Formula, Space group, System, experiment, Functional, Remark, Result
Cs2NaSnBr6, P4/m, no spin, -, r²SCAN+rVV10, -, ΔHf -1.52 eV per atom
PtSnO2, R-3m, constrained to the PtCoO2 lattice, -, GGA-PBEsol, -, "DOS near EF (about ±0.2 eV) 0.317 states/eV per atom; intraband plasma frequency ωp (isotropic average) 5.535 eV; ħω_p,ab 6.101 eV; Drude plasma frequency for light polarized along c 4.182 eV; product of resistivity and electron mean free path, averaged over directions 10.82 10⁻¹⁶ Ω m²; ρλ perpendicular to the c-axis 9.360 10⁻¹⁶ Ω m²"
MoPtAl6, Pmn2_1, -, -, r²SCAN, -, magnetic moment 0.00 μB/atom
LiF, Fm-3m, ε_biax = +2% in the (111) plane, "unstrained LiF (rock-salt, Fm-3m): band gap 14.0 eV (approximate)", PBEsol0, -, calculated energy band gap 11.71 eV
Li2TaNbO6, R-3, -, -, GGA-PBEsol, -, ⟨ε∞⟩ 5.906; direction-averaged n(0) 2.430; birefringence (ne − no) 0.111
Na2BaPb, F-43m, -, -, HSE06 with spin-orbit coupling, -, "SOC-included electronic gap at the HSE06 level 0.00 eV; E_inv (HSE06, negative for inverted bands) -0.21 eV"
rock salt CaSe, Fm-3m, 4 GPa, "CaSe (NaCl type, Fm-3m) at ambient pressure: band gap 3.85 eV (single crystal, 2 K, indirect, X conduction band to Gamma valence band)", HSE, -, calculated energy band gap 2.73 eV
Be7NbO9F, C2, -, -, HSE, -, calculated energy band gap 3.61 eV
MoVC2, R3m, -, -, PET-MAD-S 1.6 (machine-learned potential), -, bulk modulus B 212 GPa
zinc-blende GaAs, F-43m, -1.5% uniaxial strain along [110], -, GFN1-xTB (tight binding), -, ΔE vs. the undeformed cell 1.379 meV atom⁻¹; longitudinal stress in uniaxial tension (+) or compression (−) -1.237 GPa
wurtzite AlN, P63mc, -, "C44 122.9 GPa (wurtzite), Poisson's ratio 0.24 (ceramic), longitudinal speed of sound 10127 m/s, or 10.127 km/s (wurtzite), transverse speed of sound 6.396 km/s (single crystal, average of measured single-crystal elastic constants), Debye temperature 967 K (from elastic constants, from the measured elastic constants of Gerlich)", PET-OMAD-S (machine-learned potential), -, stiffness matrix element C44 104.1 GPa; max. Γ phonon freq. (computed cell) 713.8 cm⁻¹; Poisson's ratio (Voigt–Reuss–Hill average) 0.248; isotropic aggregate VP 10.36 km s⁻¹; polycrystalline transverse sound velocity 6.000 km s⁻¹; Debye temperature derived from elastic moduli 906.5 K
LuPtB, Pnma, "wavelength: 633, thickness: 10", -, GGA-PBE, -, minimum plasma energy over polarizations 2.59 eV; reflectance (633 nm) 45 %; localised surface plasmon Q factor (−ε1/ε2) for 633 nm light 0.00; lightness index L* 74; CIELAB a* -1; b* component in CIE L*a*b* color space 1
NaCoGe2O6, C2/c, -, -, r²SCAN+rVV10, -, magnetic moment 0.00 μB/atom
LiLaGdSbTe2, Cmcm, -, -, r²SCAN, -, magnetic moment 0.00 μB/atom
beta-cristobalite SiO2, I-42d, ε_biax = +3% in the (001) plane, -, r²SCAN, -, ΔE vs. the undeformed cell 2.887 meV atom⁻¹; mean in-plane stress σ∥ (positive = tensile) 1.252 GPa
α-Pt2Si, -, -, "density 15.196 g/cm³ (α, ZrH2 type, at 34 at.% Si, X-ray density)", r²SCAN, -, mass density 14.94 g/cm³; total density of states (TDOS) at EF 0.24 per eV per atom
Mg2SiS4, I-42m, -, -, GGA-PBE, -, mass density 2.03 g/cm³; cohesive energy 3.93 eV per atom
"crystal of GaAs with zinc doping of 10^19.5 per cm³, thermally annealed at 400 °C following 750 °C growth at anion share 0.6 under hydrogen at 10^−1 bar", -, -, -, HSE (33% exact exchange) defect energies with PBEsol corrections in mass action, -, log10 p (cm^-3) 19.50
Na6Mn5S8, C2, -, -, r²SCAN, -, V/N 23.1 A^3/atom
LiNbN2, P2/c, -, -, r²SCAN+rVV10, -, mass density 5.10 g/cm³; decomposition energy (negative if stable) 31 meV atom⁻¹; cohesive energy 5.64 eV per atom
AlB2-type TaB2, P6/mmm, +5.4% shear deformation between [1-100] and [0001], -, GGA-PBEsol, -, "DOS near EF (about ±0.2 eV) 0.314 states/eV per atom; mean Fermi speed 8.847 10⁵ m/s; intraband plasma frequency ωp (isotropic average) 8.953 eV; product of resistivity and electron mean free path, averaged over directions 6.029 10⁻¹⁶ Ω m²; ΔE vs. the undeformed cell 18.96 meV atom⁻¹; shear stress τ 12.53 GPa"
Ca2YF7, C2/c, -, -, GGA-PBEsol, -, mass density 3.98 g/cm³
layered LiCoO2, -, "(0001)-plane biaxial strain: +1.5%, cell clamped out of plane", -, GGA-PBEsol, -, lowest Γ-point phonon frequency excluding acoustic modes (imaginary reported as negative) 222.2 cm⁻¹
InAl2N3, I-4m2, -4.5% biaxial strain in the (001) plane, -, optB88-vdW, doubtful, directionally averaged hole effective mass (harmonic mean) 1.148 m_0